Simulation summary

r²SCAN+rVV10 run on NaCl-type MnTe finished: largest magnetic moment from the spin density integrated over an atomic sphere = 4.38 Bohr magnetons; vs experiment: MnTe (P63/mmc): ordered moment 4.35 μB (single crystal, for Mn, single-crystal neutron diffraction at 90 K)
DFT-r2SCAN run on KO6Os2 (Fd-3m, No. 227) finished: largest magnetic moment from the spin density integrated over an atomic sphere = 0.66 Bohr magnetons
DFT-r2SCAN run on Am2O6ScTa (P21/c, No. 14) finished: largest magnetic moment from the spin density integrated over an atomic sphere = 6.10 Bohr magnetons, energy of the lowest competing magnetic order relative to the lowest altermagnetic order = -16 meV per magnetic atom
DFT-r2SCAN run on Y4Zn (C2/m, No. 12) finished: largest magnetic moment from the spin density integrated over an atomic sphere = 0.14 Bohr magnetons
DFT-r2SCAN run on Mg2S8Sc3V (R-3m, No. 166) finished: largest magnetic moment from the spin density integrated over an atomic sphere = 1.75 Bohr magnetons
DFT-r2SCAN run on Mn17Si2C4 (P21/m) finished: largest magnetic moment from the spin density integrated over an atomic sphere = 3.85 Bohr magnetons
DFT-r2SCAN run on La2MnPd9 (P4/mmm) finished: largest magnetic moment from the spin density integrated over an atomic sphere = 4.28 Bohr magnetons
DFT-r2SCAN run on As2NbV (Pnma, No. 62) finished: largest magnetic moment from the spin density integrated over an atomic sphere = 1.35 Bohr magnetons, energy of the lowest competing magnetic order relative to the lowest altermagnetic order = -137 meV per magnetic atom
DFT-r2SCAN run on double perovskite O6OsSr2Y finished: largest magnetic moment from the spin density integrated over an atomic sphere = 1.37 Bohr magnetons, avg. spin splitting (VBM − 1 eV to VBM) = 0.010 eV, mean spin splitting ⟨ΔE_s⟩ of the empty bands (lowest 1 eV) = 0.010 eV, energy of the lowest competing magnetic order relative to the lowest altermagnetic order = -0.5 meV per magnetic atom; vs experiment: ordered moment 1.91 μB (powder, for Os, neutron diffraction)
r²SCAN+U run on CuF6InLi (P42nm, No. 102) finished: largest magnetic moment from the spin density integrated over an atomic sphere = 0.83 Bohr magnetons, energy of the lowest competing magnetic order relative to the lowest altermagnetic order = -1.1 meV per magnetic atom
r²SCAN+rVV10 run on CeMnRbTe3 (Cmcm, No. 63) finished: largest magnetic moment from the spin density integrated over an atomic sphere = 4.29 Bohr magnetons, energy of the lowest competing magnetic order relative to the lowest altermagnetic order = -8.7 meV per magnetic atom
DFT-r2SCAN run on Ba2YbCu3O7 (Pmmm) finished: largest magnetic moment from the spin density integrated over an atomic sphere = 0.88 Bohr magnetons
r²SCAN+U+rVV10 run on SnVCl6 (P-31c) finished: largest magnetic moment from the spin density integrated over an atomic sphere = 2.39 Bohr magnetons
DFT-r2SCAN run on AmLi3O4 (I4/mmm, No. 139) finished: largest magnetic moment from the spin density integrated over an atomic sphere = 3.73 Bohr magnetons
r²SCAN+rVV10 run on CmBr2 (P63/mmc, No. 194) finished: largest magnetic moment from the spin density integrated over an atomic sphere = 7.11 Bohr magnetons
DFT-r2SCAN run on Ga2U (P6/mmm, No. 191) finished: largest magnetic moment from the spin density integrated over an atomic sphere = 2.56 Bohr magnetons; vs experiment: ordered moment 3 μB (for U, neutron diffraction)